cesium lanthanum double tungstate (CsLaW$_2$O$_8$) (#15); r²SCAN shifted to the HSE06 gap; refractive index at 589 nm (at 56° from c) 2.07; refractive index at 589 nm (at 16° from a) 2.11; refractive index at 589 nm (along b) 2.12
V$_2$Ru intermetallic (#164), (11-20) slab, 10.3 Å thick; HSE12s (remark: doubtful: it includes the strain energy of another functional's geometry); surface energy 3.1 J/m²
Li$_2$Pt$_2$Zn$_3$Al intermetallic (#115); DFT-r2SCAN; absorption of a small sphere in water (400 to 700 nm) 37 μm²/μm³; absorption of a small sphere in water (700 to 1350 nm) 1.6 μm²/μm³
Te$_2$Se (#186); r²SCAN+rVV10 and r²SCAN; elastic constant (C11) 67.7 GPa; elastic constant (C12) 23.9 GPa; elastic constant (C13) 15.5 GPa; elastic constant (C33) 30.5 GPa; elastic constant (C44) 9.2 GPa
Sc$_5$SiSe$_5$ (#12); DFT-r2SCAN; absorption of a small sphere in water (400 to 700 nm) 11 μm²/μm³; absorption of a small sphere in water (700 to 1350 nm) 5.1 μm²/μm³
Ni$_5$Cu$_2$Au$_2$ intermetallic (#71), +1% isotropic strain within the (001) plane; DFT-PBEsol; lattice constant a 3.638 Å; lattice constant b 7.806 Å; lattice constant c 7.750 Å; density 12.29 g/cm³; mean distance to the nearest neighbour 2.481 Å; shortest distance from Ni to its first shell of neighbours 2.450 Å
sodium strontium indium iodide (NaSr$_2$InI$_6$) (#146); HISS; calculated band gap 4.1 eV
cerium iron silicide (CeFeSi) (#129); DFT-r2SCAN; bulk modulus 58 GPa
CoNiP6 (C2/m); DFT-r2SCAN; net magnetic moment 0.0 μB per atom
iridium(III) fluoride (IrF$_3$) (#167), F$_{\mathrm{i}}$, growth conditions giving the lowest defect formation energy; r²SCAN with HSE06 band edges; formation energy with Fermi level at valence band top (charge -1) 4.08 eV
Sc4BS3 (Cmmm), (201) surface, ending in Sc over Sc2BS3; DFT-r2SCAN; tensile surface stress averaged over directions 1.7 N/m
TiCo$_4$Zn$_3$ intermetallic (#139); DFT-r2SCAN; net magnetic moment 0.0 μB per atom
In(O$_2$)F$_4$ (#12); r²SCAN+rVV10; formation energy -1.6 eV per atom
A15 Mo$_3$Ir; DFT-r2SCAN; interband ε2 (0.5 eV) 246; interband ε2 (0.75 eV) 116; interband ε2 (1 eV) 66; interband ε2 (1.25 eV) 52; interband ε2 (1.5 eV) 53; interband ε2 (2 eV) 37
non-crystalline aluminum hafnium oxynitride (Al$_{0.54}$Hf$_{0.46}$O$_{1.323}$N$_{0.271}$); r²SCAN+rVV10 (remark: a learned potential made the glass); harmonic heat capacity (500 K) 0.458 J/(g K); harmonic heat capacity (600 K) 0.478 J/(g K)
chromium selenide (CrSe$_3$) (#14); r²SCAN+rVV10; hole density of states mass 2.2 m_e; effective density of valence states at 300 K 8.1e+19 per cm³; distance to the next valence band of its spin 0.02 eV
thorium nickel silicide (ThNi$_2$Si$_2$) (#139); DFT-r2SCAN; interband ε2 (0.5 eV) 38; interband ε2 (0.75 eV) 27; interband ε2 (1 eV) 16; interband ε2 (1.25 eV) 12; interband ε2 (1.5 eV) 15; interband ε2 (2 eV) 16
Fe$_3$Ni$_3$Al$_2$ intermetallic (#47); DFT-r2SCAN; field gradient Vzz (Al) 0.63 ×10²¹ V/m²; field gradient's asymmetry (Al) 0.60; quadrupole coupling size (Al) 2.22 MHz; highest NQR line (Al) 0.628 MHz
cubic niobium stannide; DFT-r2SCAN; volume 19 Å³ per atom [experimental value: volume = 18.64 Å³/atom (diffraction)]
YBi$_2$Cu$_2$O$_4$Se$_2$ (#139); DFT-r2SCAN; states at Fermi level with spin-orbit coupling 0.21 per eV per atom
non-crystalline La$_{0.31}$Ge$_{0.27}$Ti$_{0.27}$Ta$_{0.15}$O$_x$; r²SCAN+rVV10 (remark: a learned potential made the glass); density 5.62 g/cm³
scandium niobium molybdenum boride (ScNb$_4$MoB$_{12}$) (#191), spin-orbit: if heavy; isotropic Eliashberg theory in r²SCAN; superconducting temperature by isotropic Eliashberg theory 20.3 K
YPdPtAl intermetallic (#186); DFT-r2SCAN; field gradient Vzz (Y) -5.52 ×10²¹ V/m²; field gradient's asymmetry (Y) 0.00; field gradient Vzz (Pd) -2.30 ×10²¹ V/m²; field gradient's asymmetry (Pd) 0.00; quadrupole coupling size (Pd) 36.8 MHz; highest NQR line (Pd) 11.0 MHz
titanium aluminum antimonide (Ti$_2$AlSb$_3$) (#115); MACE-MPA-0 (machine-learned potential); lowest optical phonon at the zone centre (negative if imaginary) 86.46 cm⁻¹